{"formula": "ordered CuSe0.25S0.75", "sg": "Pmn21, orthorhombic", "xc": "r²SCAN", "volume [Å³ per atom]": 17.9}
{"formula": "Ba2Cu4Zn5(001)", "sg": "C2/m, monoclinic", "case": "12.4 Å slab", "xc": "r²SCAN", "work function [eV]": 3.04}
{"formula": "Ti2CSi", "sg": "P63/mmc", "case": "+0.5% biaxial strain in the (0001) plane", "xc": "HSE", "energy relative to the unstrained cell [meV/atom]": 0.759, "mean in-plane stress, positive in tension [GPa]": 1.867}
{"formula": "MoTe2 (molybdenum ditelluride)", "sg": "P-6m2, hexagonal", "xc": "r²SCAN+rVV10", "remark": "without LO-TO splitting", "top optical phonon [cm⁻¹]": 294, "experimental value": "MoTe2 (P63/mmc): highest zone-centre phonon = 290 cm⁻¹ (micro-Raman)"}
{"formula": "GeO (germanium monoxide)", "sg": "Pca21, orthorhombic", "xc": "r²SCAN and r²SCAN+rVV10", "remark": "signs depend on the cell's orientation", "ions' part of the Pockels coefficient (r23) [pm/V]": -2.15, "ions' part of the Pockels coefficient (r33) [pm/V]": -0.05, "ions' part of the Pockels coefficient (r42) [pm/V]": -0.51, "ions' part of the Pockels coefficient (r13) [pm/V]": -0.38, "ions' part of the Pockels coefficient (r51) [pm/V]": -0.30}
{"formula": "Ba4Re2O9(BO3)", "sg": "Cm, monoclinic", "xc": "r²SCAN", "hole mass (along b) [m_e]": 9.2, "hole mass (along a) [m_e]": 43}
{"formula": "Cu2CdSnTe3Se", "sg": "Cm", "xc": "HSE06 with spin–orbit coupling", "undoped conductivity over relaxation time (300 K) [×10¹⁸ per Ω m s]": 6.1e-05, "undoped conductivity over relaxation time (600 K) [×10¹⁸ per Ω m s]": 0.025, "undoped conductivity over relaxation time (900 K) [×10¹⁸ per Ω m s]": 0.24}
{"formula": "BaTeF6", "sg": "P21/c, monoclinic", "xc": "HSE", "calculated band gap [eV]": 6.65}
{"formula": "V2Ru3Ir3", "sg": "P-6m2, hexagonal", "xc": "r²SCAN", "remark": "metallic, and in good metals electrons carry most of the heat", "bulk over shear modulus": 1.87, "longitudinal sound speed [km/s]": 6.09, "transverse sound speed [km/s]": 3.40, "mean sound speed [km/s]": 3.79, "Debye temperature [K]": 472, "minimum lattice thermal conductivity [W/(m K)]": 1.3}
{"formula": "beta-molybdenum(VI) oxide", "sg": "P21/c, monoclinic", "case": "hole carriers", "xc": "r²SCAN with spin–orbit coupling", "Seebeck coefficient at 900 K (doping 1e+18 per cm³) [μV/K]": 848, "Seebeck coefficient at 900 K (doping 1e+19 per cm³) [μV/K]": 650, "Seebeck coefficient at 900 K (doping 1e+20 per cm³) [μV/K]": 451, "Seebeck coefficient at 900 K (doping 1e+21 per cm³) [μV/K]": 252}
{"formula": "Ca2RhIn3", "sg": "P63/mmc", "xc": "r²SCAN", "interband ε2 (3 eV)": 9.0, "interband ε2 (5 eV)": 6.1}
{"formula": "As2S5 (arsenic pentasulfide)", "sg": "Fdd2, orthorhombic", "case": "hole carriers", "xc": "HSE06 with spin–orbit coupling", "Seebeck coefficient at 600 K (doping 1e+18 per cm³) [μV/K]": 711, "Seebeck coefficient at 600 K (doping 1e+19 per cm³) [μV/K]": 513, "Seebeck coefficient at 600 K (doping 1e+20 per cm³) [μV/K]": 316, "Seebeck coefficient at 600 K (doping 1e+21 per cm³) [μV/K]": 133}